Measured properties

CdPr (CsCl type, Pm-3m, 2 atoms per cell, 298 K) by measurement -> conventional cell volume 56.14 Å³, or 28.07 Å³ per atom
Ce2Zr2O7 (Fd-3m, Z = 8) by measurement -> conventional cell volume 1242 Å³, or 14.12 Å³ per atom
YbH2 (Pnma, 12 atoms per cell, diffraction) by measurement -> conventional cell volume 141.4 Å³, or 11.78 Å³ per atom
Na4PuH7O9 (P-1, Z = 2, 100 K, diffraction) by measurement -> conventional cell volume 462.7 Å³, or 11.02 Å³ per atom
Cs2KYCl6 (elpasolite (cubic K2NaAlF6 type), Fm-3m, Z = 4, powder X-ray diffraction) by measurement -> conventional cell volume 1378 Å³, or 34.45 Å³ per atom
Cs4CdNi3F12 (R-3m, hexagonal axes, 60 atoms per cell, diffraction) by measurement -> conventional cell volume 1002 Å³, or 16.70 Å³ per atom
Ti (BCC, Im-3m, 2 atoms per cell, above 882 C) by measurement -> conventional cell volume 36.59 Å³, or 18.30 Å³ per atom
EuB6 (Pm-3m, 7 atoms per cell, X-ray diffraction) by measurement -> conventional cell volume 73.32 Å³, or 10.47 Å³ per atom
Al3Ta (I4/mmm, 8 atoms per cell, diffraction) by measurement -> conventional cell volume 126.3 Å³, or 15.78 Å³ per atom
Zr4Os2N (eta (filled Ti2Ni type), Fd-3m, Z = 16) by measurement -> conventional cell volume 1893 Å³, or 16.90 Å³ per atom
CeO2 (fluorite, Fm-3m, 12 atoms per cell, powder, X-ray diffraction) by measurement -> conventional cell volume 157.5 Å³, or 13.12 Å³ per atom
PuOBr (PbFCl type, P4/nmm, 6 atoms per cell) by measurement -> conventional cell volume 121.6 Å³, or 20.26 Å³ per atom
C9H4S3 (P21/c, 64 atoms per cell, 113 K, diffraction) by measurement -> conventional cell volume 799.8 Å³, or 12.50 Å³ per atom
RuSr2GdCu2O8 (P4/mmm, Z = 1, polycrystal, X-ray diffraction) by measurement -> conventional cell volume 169.8 Å³, or 12.13 Å³ per atom
CaV3O7 (Pnma, 44 atoms per cell, 187 K, diffraction) by measurement -> conventional cell volume 571.6 Å³, or 12.99 Å³ per atom
HoB2Ru3 (P6/mmm, 6 atoms per cell, diffraction) by measurement -> conventional cell volume 78.06 Å³, or 13.01 Å³ per atom
CdGa2S4 (thiogallate, I-4, 14 atoms per cell) by measurement -> conventional cell volume 313.5 Å³, or 22.39 Å³ per atom
Co (β, fcc, Fm-3m, 4 atoms per cell, in vacuo) by measurement -> conventional cell volume 44.66 Å³, or 11.17 Å³ per atom
H15C4SN5O5 (P-1, Z = 2, 293 K, diffraction) by measurement -> conventional cell volume 538.9 Å³, or 8.98 Å³ per atom
WSe2 (2H hexagonal, P63/mmc, Z = 2, powder, 300 K, synchrotron XRD) by measurement -> conventional cell volume 121.5 Å³, or 20.25 Å³ per atom
TlS (I4/mcm, 16 atoms per cell, synthetic) by measurement -> conventional cell volume 412.8 Å³, or 25.80 Å³ per atom
Na2FeCuF7 (C2/c, 88 atoms per cell, 293 K, diffraction) by measurement -> conventional cell volume 1119 Å³, or 12.72 Å³ per atom
MoF6 (body-centred cubic, Im-3m, Z = 2) by measurement -> conventional cell volume 241.8 Å³, or 17.27 Å³ per atom
CsNiF3 (P63/mmc, 10 atoms per cell, diffraction) by measurement -> conventional cell volume 176 Å³, or 17.60 Å³ per atom